With DFT-PBEsol, we obtain for GdCoSi (space group P4/nmm) a theoretical band gap of 0.00 eV.
With DFT-r2SCAN, we obtain for hexagonal Sc6GaAs2 (space group P-62m, no. 189) a shear elastic modulus of 50.6 GPa, a modulus of elasticity of 126 GPa, a Poisson's ratio of 0.25, a mass density of 4.37 g cm⁻³, a bulk modulus of 82.4 GPa and a universal elastic anisotropy index of 0.04.
Calculations on tetragonal NbCo2Rh (space group P4/mmm, no. 123) with DFT-r2SCAN (remark: metallic, and in good metals electrons carry most of the heat) yield an electron thermal conductivity k_e at 300 K (WF law) of 72 W m-1 K-1, a bulk/shear modulus ratio of 2.07, a speed of longitudinal sound waves of 5.91 km/s, a shear-wave speed c_s of 3.20 km/s, an average sound velocity of 3.57 km/s, a Debye temperature θ_D of 452 K and a minimum lattice thermal conductivity of 1.2 W m-1 K-1.
With DFT-HSE06, we obtain for triclinic CuFeBr2I2 (space group P1, no. 1) (biaxial ε_∥ = -1%, (001) plane) a cell length a of 6.245 Å, a b-axis lattice constant of 6.282 Å, a lattice parameter c of 6.957 Å, a mass density of 4.050 g cm⁻³, a ⟨d_NN⟩ of 2.450 Å and a shortest Cu–neighbor distance in the first coordination shell of 2.493 Å.
With DFT-PBEsol, we obtain for MgTi3N (space group Pm-3m) a K_0 of 150 GPa.
With DFT-HSE06, we obtain for orthorhombic CaFe4O6 (space group Cmcm, no. 63) a maximum absolute site-projected moment within Fe spheres of 3.92 μ_B.
Calculations on tetragonal HfRh2Co (space group P4/mmm, no. 123) with DFT-PBEsol yield a lowest zone-center optical phonon frequency (negative if imaginary) of 135.2 cm⁻¹.
With r2SCAN+rVV10, we obtain for cubic Cs2Pb2O3 (space group I2_13, no. 199) a heat of formation of -1.43 eV per atom.
Calculations on Mg6ZnMnO8 (space group P4/mmm) (at 300 K) with r2SCAN+U yield an ω at 50% κ_ph accumulation of 68 cm⁻¹ and an ω at 90% κ_ph accumulation of 302 cm⁻¹.
With r2SCAN+rVV10 and r2SCAN, we obtain for MgHgSe2 (space group I-42d) (remark: signs depend on the cell's orientation) a piezo coefficient d14 of 13.1 pC/N and a piezo coefficient d36 of 13.3 pC/N.
Calculations on trigonal Mg8Ti3NbCO7N4 (space group P3m1, no. 156) with DFT-r2SCAN yield a heat of formation of -2.37 eV per atom.
With DFT-r2SCAN, we obtain for BaAu4In2Al (space group R-3m) an unscreened Drude plasma frequency ħω_p of 5.24 eV, a minimum principal-axis bare plasma energy ħω_p,min of 2.27 eV, a first (lowest) plasmon energy of 10.50 eV, a localised surface plasmon Q factor (−ε_1/ε_2) for 633 nm light of 0.29, a total solar absorptance of an opaque surface of 31 % and a light transmittance τ_v of a 10 nm layer of 18 %.
With rVV10, we obtain for spinel FeCr2S4 a V/N of 17.6 Å^3/atom. When it is measured, the volume is 17.83 Å³/atom (diffraction).
With r2SCAN+rVV10 shifted to the HSE06 gap, we obtain for PtS2O6F2 (space group P-3) an energy at which direct absorption first reaches 1 per micrometre of 4.27 eV, a theoretical absorption onset energy minus bandgap of 0.91 eV, an energy at which direct absorption first reaches 10 per micrometre of 4.55 eV, a direct absorption coefficient at 589 nm of 0.00 per μm and a limiting efficiency of a 0.5-micrometre-thick solar cell based on the direct absorption spectrum of 0.0 %.
With SevenNet-l3i5 (machine-learned potential), we obtain for Pu2SOF2 (space group P-4m2) (P-4m2 order with 33% unlike pairs) a V/N of 16.7 Å^3/atom.
Calculations on BaSrSb2O4Cl2 (space group Amm2) with r2SCAN+D3(BJ)-ATM yield a harmonic average of the effective mass of holes over crystal directions of 2.728 m0, a maximum phonon frequency at Γ (simulation cell) of 606.1 cm⁻¹ and a formation energy referenced to the Cmcm phases of SrSbO2Cl and BaSbO2Cl of 4.928 meV per atom.
Calculations on orthorhombic TaV2O6 (space group Amm2, no. 38) with r2SCAN+U shifted to the HSE06 gap yield a refractive index n_a at 589 nm of 2.18, a n (E ∥ b, λ = 589 nm) of 2.29 and a refractive index n in the crystallographic c direction at λ = 589 nm of 2.88.
With r2SCAN + spin-orbit coupling, we obtain for orthorhombic BaIrIn4 (space group Pmma, no. 51) (remark: The undoped crystal's own electrons and holes change the coefficient by 10 μV/K or more up to 10²⁰ per cm³ at 300 K, up to 10²¹ at 600 K and up to 10²¹ at 900 K, and the second set's often at heavier doping and lower temperature too. Those values hang on the overlap, and on giving electrons and holes the same relaxation time. HSE06 gives these bands no gap) a 300 K thermoelectric power (TEP) without doping of 7 μV/K, a 600 K thermoelectric power (TEP) without doping of 13 μV/K and a 900 K thermoelectric power (TEP) without doping of 16 μV/K.
With r2SCAN + spin-orbit coupling, we obtain for mobile holes (h⁺) in monoclinic Ba2SnSbP (space group P2_1/m, no. 11) (remark: The undoped crystal's own electrons and holes change the coefficient by 10 μV/K or more up to 10¹⁹ per cm³ at 300 K, up to 10²⁰ at 600 K and up to 10²⁰ at 900 K, and the second set's often at heavier doping and lower temperature too. Those values, of which some even have their sign reversed, hang on the gap, and on giving electrons and holes the same relaxation time. r2SCAN usually makes a gap too narrow. HSE06 gives these bands a gap of 0.23 eV) a maximum PF/τ at 300 K of 7.2 ×10¹⁰ W/(m K² s), a maximum PF/τ at 600 K of 12 ×10¹⁰ W/(m K² s) and a maximum PF/τ at 900 K of 13 ×10¹⁰ W/(m K² s).
Calculations on tetragonal TmCrO4 (space group I4_122, no. 98) with r2SCAN+U yield an average Bader volume per Tm atom of 11.7 Å3, an average Bader volume per Cr atom of 7.5 Å3 and an average Bader volume per O atom of 14.2 Å3.
With r2SCAN+rVV10, we obtain for triclinic Gd3CBr5 (space group P-1, no. 2) a Gd 5d electron count per atom (filled states) of 1.8, a normalized first moment of the occupied Gd 5d projected density of states about the VBM of -3.89 eV, a Gd 4f electron count per atom (filled states) of 7.1, a normalized first moment of the occupied Gd 4f projected density of states about the VBM of -6.03 eV, a C 2p electron count per atom (filled states) of 3.1 and a normalized first moment of the occupied C 2p projected density of states about the VBM of -4.30 eV.
Calculations on cubic BeHg3S4 (space group P-43m, no. 215) (biaxial ε_∥ = +2.4%, (001) plane) with DFT-r2SCAN yield an average electron effective mass of 0.11 m0.
With r2SCAN+D3(BJ), we obtain for In4SSe3Te2 (space group R3m) (on the lattice of Sb4SSe3Te2) a lowest zone-center optical phonon frequency (negative if imaginary) of -80.51 cm⁻¹.
With r2SCAN+rVV10, we obtain for C6H4Cl3NO2S (space group P21/c) a magnitude of C_Q(S) of 10.0 MHz and a highest-frequency S NQR line of 5.03 MHz.
Calculations on rhombohedral Cs2SrPu3O12 (space group R-3m, no. 166) with DFT-HSE06 yield a theoretical band gap of 2.73 eV.
With r2SCAN+U shifted to the HSE06 gap, we obtain for Ni2Fe3Cr(PO4)6 (space group R3) a theoretical absorption onset energy minus bandgap of 0.07 eV, an energy at which direct absorption first reaches 10 per micrometre of 1.14 eV, a direct absorption coefficient at 589 nm of 6.2 per μm and a limiting efficiency of a 0.5-micrometre-thick solar cell based on the direct absorption spectrum of 29.6 %.
With DFT-r2SCAN, we obtain for monoclinic CaTiGeO5 (space group C2/c, no. 15) an energy above the hull (EAH) of 0.0 meV per atom, an energy of cohesion of 5.97 eV per atom and a mass density of 4.13 g cm⁻³.
With HSE06 + spin-orbit coupling, we obtain for conduction electrons in tetragonal In4GeSb2Te (space group I-42m, no. 121) a maximum PF/τ at 300 K of 0.52 ×10¹⁰ W/(m K² s), a maximum PF/τ at 600 K of 3.1 ×10¹⁰ W/(m K² s) and a maximum PF/τ at 900 K of 8.9 ×10¹⁰ W/(m K² s).
With DFT-r2SCAN, we obtain for cubic Ba4Pu3MoO12 (space group Im-3m, no. 229) a heat of formation of -3.10 eV per atom.
With r2SCAN + spin-orbit coupling, we obtain for Ca3BN2I3 (space group R32) a VB spin splitting of 31 meV and a spin-splitting energy ΔE (CB) of 0.00 meV.
Calculations on SrCu2O3 (space group Cmmm) with r2SCAN+SOC yield a N(E) within ~0.2 eV of E_F of 0.305 states/eV per atom.
With DFT-HSE06, we obtain for the (10-11) surface of rhombohedral Na2Hf(OH)6 (space group R-3, no. 148) (H termination above O and Na, from the bulk band edges) a surface electron affinity (EA) of -0.36 eV.